DFT results

* CaMnBr4 (C2/m): HSE06 theoretical Eg (direct) 4.66 eV
* Ag2 Bi1 Br8 Cs3 (P-3m1, #164): r2SCAN+rVV10 theoretical Eg (direct) 2.43 eV, theoretical energy gap including spin-orbit interaction 1.68 eV
* osmium oxide pentafluoride (OsOF5) (Pnma, #62): HSE06 theoretical Eg (direct) 2.81 eV
* omeiite (OsAs2) (Pnnm, #58): HSEsol theoretical Eg (direct) 1.62 eV
* Hf2 O8 Sn1 Ti1 (P2, #3): HSE06 theoretical Eg (direct) 5.04 eV, theoretical energy gap including spin-orbit interaction 4.97 eV
* KBe2(BO3)F2 (R-3c): r2SCAN theoretical Eg (direct) 6.94 eV [experiment: KBe2(BO3)F2 (R32): optical gap 9.7 eV (7 K, lowest)]
* Se5 Th2 (Pbcn, #60): PBE0 theoretical Eg (direct) 2.15 eV
* O3 Sr1 V1 (P21/m, #11): GW (G0W0@r2SCAN) theoretical Eg (direct) 2.26 eV, theoretical energy gap including spin-orbit interaction 2.25 eV, energy separation between the spin-up and spin-down valence band maxima 2.95 eV, magnitude of the conduction-band-edge exchange splitting 0.57 eV, spectral weight of the quasiparticle peak at the VBM 0.72, quasiparticle renormalization factor Z at the CBM 0.71